{"compound": "β-ZnP₂", "space_group": "P2₁/c", "system": "missing zinc atom (V_Zn), 4e Wyckoff site, (x, y, z) = (0.08, 0.25, 0.39)", "method": "HSE", "remark": "further charges may be stable", "zero-phonon line for hole capture in charge state -2 [eV]": 1.01, "lattice reorganization energy λ (h⁺ capture, initial q = -2) [eV]": 0.11, "mean energy of the phonons coupled to hole capture by a centre of charge -2 [meV]": 32, "lower limit of the Huang-Rhys parameter for hole capture at q = -2": 3.3, "ΔE_b (classical, nonradiative hole capture, q = -2) [eV]": 1.92, "E_em (radiative h⁺ capture, initial charge -2) [eV]": 0.91}
{"compound": "Mn₃Ni", "space_group": "I4/mmm", "method": "r²SCAN", "density ρ [g/cm^3]": 7.19, "E_hull (compound itself excluded from the hull) [meV/atom]": 22, "crystal binding energy relative to isolated atoms [eV/atom]": 3.71, "electronic density of states at the Fermi level N(E_F) [per eV per atom]": 0.59}
{"compound": "2D heterostructure molybdenum sulfide selenide/tin disulfide", "method": "r²SCAN+rVV10 with HSE06 band edges", "barrier height for electrons going from the bottom layer to the top layer [eV]": 0.556}
{"compound": "VAu₆Li", "space_group": "P4/mmm", "method": "GGA-PBEsol", "total magnetic moment per atom [μB/atom]": 0.00}
{"compound": "Mg₆AgSn", "space_group": "P4/mmm", "method": "r²SCAN", "average volume of magnesium atoms by Bader partitioning [Å^3]": 10.1, "average volume of silver atoms by Bader partitioning [Å^3]": 53.9, "average volume of tin atoms by Bader partitioning [Å^3]": 54.2}
{"compound": "stannite CuZn2GaSe4", "space_group": "I-42m", "method": "r²SCAN+rVV10", "lattice thermal conductivity κ_a at 300 K from r2SCAN BTE calculations [W m-1 K-1]": 10.01, "lattice thermal conductivity along the b axis at 300 K (BTE, r2SCAN) [W m-1 K-1]": 10.01, "c-axis κ_lat at 300 K from first-principles Boltzmann transport (r²SCAN) [W m-1 K-1]": 10.91, "Λ_50 at 300 K (phonon BTE, r2SCAN) [nm]": 168.4, "mean κ_lat at 300 K with no phonon–isotope scattering (r2SCAN phonon BTE) [W m-1 K-1]": 10.50, "four-phonon scattering fraction for heat-carrying modes at 300 K from the Boltzmann transport equation with r2SCAN [%]": 13.7}
{"compound": "P-4m2 CdZnTe2(100) [zincblende (110)] on Fm-3m SnTe(110)", "method": "r²SCAN+rVV10", "work of separation [J/m²]": 0.621, "minimum atom–atom distance between film and substrate [Å]": 2.88, "dipole-induced potential shift at the interface [eV]": 0.175}
{"compound": "Hf3CN2", "space_group": "Immm", "method": "r²SCAN", "elastic tensor component C11 [GPa]": 517, "elastic tensor component C12 [GPa]": 116, "elastic tensor component C13 [GPa]": 171, "elastic tensor component C22 [GPa]": 587, "elastic tensor component C23 [GPa]": 120, "elastic tensor component C33 [GPa]": 501}
{"compound": "SbTeI", "space_group": "C2/m", "method": "r²SCAN+rVV10", "phonon contribution to the Helmholtz free energy (T = 50 K) [meV/atom]": 14, "phonon contribution to the Helmholtz free energy (T = 100 K) [meV/atom]": 5, "phonon contribution to the Helmholtz free energy (T = 200 K) [meV/atom]": -29, "phonon contribution to the Helmholtz free energy (T = 298 K) [meV/atom]": -76, "phonon contribution to the Helmholtz free energy (T = 600 K) [meV/atom]": -262, "phonon contribution to the Helmholtz free energy (T = 1000 K) [meV/atom]": -569}
{"compound": "AlSiO₃", "space_group": "P3̄1m", "method": "HSE", "computed E_g (direct) [eV]": 7.20, "computed electronic band gap E_g with SOC included [eV]": 6.82}
{"compound": "indium vanadate (011) (Cmcm) with a ruthenium diarsenide (010) (Pnnm) overlayer", "method": "r²SCAN+rVV10 with HSE06 band edges", "barrier height for holes going from the film to the substrate [eV]": 2.60, "barrier height for electrons going from the substrate to the film [eV]": -1.05}
{"compound": "Sc₃Se₂S", "space_group": "Immm", "method": "r²SCAN", "density of electronic states at ε_F [per eV per atom]": 0.50}
{"compound": "AuCu3-type YSn3", "space_group": "Pm-3m", "method": "Ziman's formula (on r²SCAN's electron-phonon coupling, with PBEsol's spin-orbit correction)", "relative increase in electron-phonon resistivity with temperature at 300 K in r²SCAN (spin-orbit correction included, if any) [% per K]": 0.340}
{"compound": "CrIrCl6", "space_group": "C2", "method": "r²SCAN+U+rVV10", "minimum chromium–chlorine bond distance d_min [Å]": 2.35, "minimum iridium–chlorine bond distance d_min [Å]": 2.35}
{"compound": "HfTiO₄", "space_group": "I4₁md", "system": "(110) face, outermost layer 2 O, subsurface HfTi", "method": "r²SCAN", "outward shift δz of outer O atoms with respect to mid-slab [Å]": 0.05}
{"compound": "La2Ni4RhSi3", "space_group": "P-4m2", "method": "r²SCAN", "computed electronic band gap [eV]": 0.00}
{"compound": "AgInSeS", "space_group": "Cc", "system": "hydrogen interstitial (Hᵢ)", "method": "HSE", "(+/0) thermodynamic transition level above the valence band edge [eV]": 1.21, "(+/0) thermodynamic transition level below the conduction band edge [eV]": 0.01}
{"compound": "β-Ga₂O₃", "system": "palladium diffusing interstitially, net charge 0", "method": "HSE", "migration energy barrier along the [0 1 0] direction [eV]": 0.45}
{"compound": "CuAgGa", "space_group": "C2/m", "method": "r²SCAN", "principal component of the electric field gradient at the gallium site [×10²¹ V/m²]": -4.23, "asymmetry parameter η of the Ga EFG tensor": 0.98, "Ga quadrupolar coupling constant C_Q (absolute value) [MHz]": 17.5, "highest Ga NQR frequency [MHz]": 10.0}
{"compound": "Li8Sr3Ca3Si4N12", "space_group": "P2", "method": "an estimate of Ce³⁺'s light (PBEsol ΔSCF and a learned potential's force constants)", "estimated Ce³⁺ Stokes shift [eV]": 0.26, "estimated spectral width of each of the two luminescence bands of trivalent cerium at 300 K [meV]": 207}
{"compound": "K₂RhCl₆", "space_group": "Fm3̄m", "method": "r²SCAN+rVV10", "magnetic polarization J [T]": 0.053, "spin polarization ratio at the Fermi level [%]": -100}
{"compound": "yttrium monosilicide (001) (Cmcm) grown on NdMg₂ (111) (Fd3̄m)", "method": "r²SCAN+rVV10", "work of separation [J/m²]": 1.80, "minimum atom–atom distance between film and substrate [Å]": 2.83, "contact potential [eV]": 0.02}
{"compound": "Cs₂GaNpBr₆", "space_group": "C2/m", "method": "r²SCAN+rVV10", "energy above the hull (EAH) [meV/atom]": 69, "crystal binding energy relative to isolated atoms [eV/atom]": 3.55, "density ρ [g/cm^3]": 4.53, "formation energy with SOC [eV/atom]": -1.684}
{"compound": "PdGeS", "space_group": "P2₁3", "system": "temperature: 600, bands: hse06, carriers: holes, doping: 19", "method": "r²SCAN's bands fitted to HSE06's (with spin-orbit coupling)", "SOC-included HSE06 gap of the input bands [eV]": 0.54}
{"compound": "WAl3", "space_group": "Pm-3m", "method": "EAM (force field)", "mean atomic volume [Å^3/atom]": 16.7}
{"compound": "Sr₃CaO₄", "space_group": "Pm3̄m", "system": "negative charge carriers (e⁻)", "method": "r²SCAN+SOC", "thermopower at 300 K for a doping level of 1e+18 cm⁻³ [uV/K]": -525, "thermopower at 300 K for a doping level of 1e+19 cm⁻³ [uV/K]": -328, "thermopower at 300 K for a doping level of 1e+20 cm⁻³ [uV/K]": -147, "thermopower at 300 K for a doping level of 1e+21 cm⁻³ [uV/K]": -37}
{"compound": "RuIrO4", "space_group": "Cmmm", "method": "r²SCAN", "Δa/a (%) per 1% ΔV/V": 0.40, "Δb/b (%) per 1% ΔV/V": 0.42, "percent c-axis strain at 1% volumetric strain": 0.18}
{"compound": "Zn3Cu", "space_group": "Pmmm", "method": "HSE", "remark": "doubtful: it relaxed to a cell whose proportions differ from the given one's by over 8%", "lowest q = 0 optical phonon frequency ν_opt (minus sign if imaginary) [cm⁻¹]": 114.0}
{"compound": "HgMoO₄", "space_group": "C2/c", "method": "HSE", "computed E_g (direct) [eV]": 3.84, "computed electronic band gap E_g with SOC included [eV]": 3.53}
{"compound": "RbNa2I3", "space_group": "Immm", "method": "r²SCAN+rVV10", "principal component of the electric field gradient at the rubidium site [×10²¹ V/m²]": 0.174, "asymmetry parameter η of the Rb EFG tensor": 0.86, "Rb quadrupolar coupling constant C_Q (absolute value) [MHz]": 0.562, "highest Rb NQR frequency [MHz]": 0.314, "principal component of the electric field gradient at the sodium site [×10²¹ V/m²]": 0.49, "asymmetry parameter η of the Na EFG tensor": 0.50}
{"compound": "Sr₃Ta₂O₈", "space_group": "C2/c", "system": "for T = 600 K", "method": "r²SCAN", "a-axis lattice thermal conductivity of a single 100 nm grain [W m-1 K-1]": 1.8, "grain-interior phonon thermal conductivity parallel to b at 100 nm grain size [W m-1 K-1]": 1.6, "lattice thermal conductivity along the c axis within a single 100 nm grain [W m-1 K-1]": 2.1}
{"compound": "Cs₂Am(AsO₄)₂", "space_group": "I4₁/amd", "method": "r²SCAN", "principal component of the electric field gradient at the cesium site [×10²¹ V/m²]": 20.2, "asymmetry parameter η of the Cs EFG tensor": 0.77, "Cs quadrupolar coupling constant C_Q (absolute value) [MHz]": 1.67, "highest Cs NQR frequency [MHz]": 0.336, "principal component of the electric field gradient at the arsenic site [×10²¹ V/m²]": -1.89, "asymmetry parameter η of the As EFG tensor": 0.98}